Compound	Symmetry	Case	measured	Method	Remark	Result
PbTiO3/YScO3, strained to K0.5Ag0.5TaO3 (001)	-	-	-	a dielectric-dependent hybrid with spin–orbit coupling	-	valence band offset Ev(PbTiO3) − Ev(YScO3) 1.113 eV; computed bandgap of PbTiO3 2.428 eV; computed bandgap of YScO3 6.659 eV
Sc2In2P3F3	C2	-3% uniaxial strain along [010]	-	BEEF-vdW	-	computed Eg 0.6 eV
Zn3TeSe2	Cc	(010) surface, ending in ZnTeSe over Zn, from the bulk band edges	-	DFT-HSE06	-	conduction band minimum below the vacuum level 3.7 eV
Sn4PbSe5	I4/m	-	-	DFT-HSE06	-	mean atomic volume 28 Å3/atom
CuMg(SeO3)2	C2/m	-	-	r2SCAN+U	-	Cu-site Vzz -8.14 ×10²¹ V/m²; η of the EFG at Cu 0.03; size of the Cu NMR quadrupolar coupling CQ 43.3 MHz; maximum copper nuclear quadrupole resonance (NQR) frequency 21.6 MHz; Mg-site Vzz -1.48 ×10²¹ V/m²; η of the EFG at Mg 0.67
CaFe2O4-type strontium yttrium oxide	-	-	shear modulus = 64 GPa (polycrystal, 99% dense, ultrasonic pulse-echo), Young's modulus = 162 GPa (orthorhombic)	DFT-r2SCAN	-	shear modulus G 69 GPa; elastic modulus 173 GPa
Cu2HfTe2Se	C2/m	Hf on the Cu site, Wyckoff 4i, x = 0.05, y = 0, z = 0.16, growth conditions giving the defect its lowest formation energy	-	r2SCAN with HSE06 band edges	-	defect formation energy at mid-gap 3.04 eV
Y2CoPt	Amm2	-	-	DFT-r2SCAN	-	η of the EFG at Co 0.46
trigonal yttrium oxysulfide	-	-	-	DFT-r2SCAN	-	dν/dP of the highest-wavenumber mode 3.0 cm-1/GPa; γi of the highest-frequency mode 0.80; γ_min for phonon modes with ω ≥ 50 cm-1 0.76; elastic bulk modulus 127 GPa
MnTi2S6	P-3m1	-	-	r2SCAN+rVV10 shifted to the HSE06 gap	-	index of refraction at 589 nm for light polarized perpendicular to the c-axis 5.09; nc(589 nm) 3.69
VNiRuGe	I-4m2	-	-	DFT-r2SCAN	-	V-site Vzz 0.83 ×10²¹ V/m²; η of the EFG at V 0.00; size of the V NMR quadrupolar coupling CQ 1.05 MHz; maximum vanadium nuclear quadrupole resonance (NQR) frequency 0.224 MHz; Ni-site Vzz -0.89 ×10²¹ V/m²; η of the EFG at Ni 0.00
spinel cobalt chromite	Fd-3m	-	saturation moment per atom = 0.0257 μB (spinel)	DFT-r2SCAN	-	magnetization M 0.4 μB/atom
Ra2SnO4	I4/mmm	-	-	DFT-r2SCAN	-	energy offset between the first and second valence bands 0.36 eV
C4H14Cl2N2Pd	P2_1/c	-	-	r2SCAN+rVV10	-	average Bader charge of N -1.05 e; average Bader charge of H 0.10 e; average Bader charge of Pd 0.70 e; average Bader charge of C 0.29 e; average Bader charge of Cl -0.59 e
Au3InSn2	P4mm	-	-	rev-vdW-DF2	-	formation enthalpy -0.1 eV/atom
BaPdAgBiSb	Pma2	under 1.5 GPa	-	PET-OMat-S (machine-learned potential)	-	mean atomic volume 27 Å3/atom
InGa3N4	Cm	3d5/2 core orbital of indium	-	DFT-HSE06	-	EB referred to the valence-band maximum (VBM) 440.02 eV
CrPSe2S2	C2/m	-	-	r2SCAN+rVV10	-	formation enthalpy -0.5 eV/atom
K2SiAs2	Ibam	-	-	r2SCAN+rVV10	-	shear modulus G 12 GPa; elastic modulus 31 GPa
HfTi3Pt6Ni6	Fmm2	-	-	BEEF-vdW	doubtful: it includes the strain energy of another functional's geometry	formation enthalpy -0.7 eV/atom
K2Gd2Sb2Se9	C2/m	-	-	r2SCAN+rVV10	-	centre of gravity of the occupied Sb 5s states with respect to the top of the valence band -8.52 eV; Sb 5p orbital occupancy per atom 2.5; Se 4p orbital occupancy per atom 4.5; centre of gravity of the occupied Se 4p states with respect to the top of the valence band -2.44 eV
MgNi6Si6	P6/mmm	-	-	DFT-r2SCAN	-	average Bader charge of Mg 1.67 e; average Bader charge of Ni -0.42 e; average Bader charge of Si 0.14 e
Ba2In5Al3	P-4m2	under biaxial strain of -1.5% in the (001) plane	-	DFT-r2SCAN	doubtful	near-Fermi-level density of states (DOS, window half-width ≈ 0.2 eV) 0.231 states/eV per atom
LiTlThSe3	Cmcm	-	-	r2SCAN+rVV10	-	Th-site Vzz -14.6 ×10²¹ V/m²; η of the EFG at Th 0.80; size of the Th NMR quadrupolar coupling CQ 1095 MHz; maximum thorium nuclear quadrupole resonance (NQR) frequency 299 MHz